DFT (r2SCAN) gives AlBa3O5 (space group I4/mcm, no. 140) an average volume per atom of 16.9 Å^3/atom.
HSE12 predicts that La3P2 (space group C2/m, no. 12) has an average volume per atom of 32.1 Å^3/atom.
In the lab, Zn3P2 (P42/nmc) shows a volume of 18.59 Å³/atom (diffraction). DFT (PBEsol) gives α-Zn3P2 (space group P42/nmc) an average volume per atom of 17.9 Å^3/atom.
DFT (r2SCAN) predicts that Ru2CoNiAl4 (space group I-4m2) has an average volume per atom of 12.5 Å^3/atom.